Na4Th3Te8 (space group R-3m) by HSE06 -> calculated lowest direct bandgap 1.56 eV
C15 ScAl2 (space group Fd-3m) by PBEsol -> ΔEf -0.49 eV/atom; vs measured: formation enthalpy = -141.6 kJ/mol (reaction calorimetry)
Ca5Sb6P2 (space group C2/m) by r2SCAN -> calculated bandgap 0.70 eV
TlZnF3 (space group Pm-3m) by r2SCAN+rVV10 -> ΔEf -2.38 eV/atom
CsCdBr3 (space group P63/mmc), applied [11-20]–[1-100] shear of +3.6% by HSE06@PBE -> calculated smallest direct gap 3.955 eV; vs measured: unstrained CsCdBr3 (P63/mmc): optical gap = 4.1 eV (experimental value quoted from earlier work)
Cu3AlO2 (space group P-3m1) by rev-vdW-DF2 -> magnetization M 0.00 μB per atom
NaTlO2 (space group R-3m), biaxially strained by -1% in the (0001) plane by PBEsol+D3(BJ) -> V/N 13.1 Å³ per atom
Ir3RhAl4 (space group Im-3m) by PET-OMAD-S (machine-learned potential) -> polycrystalline shear wave velocity 2.999 km s⁻¹, Debye temperature from elastic constants 420.2 K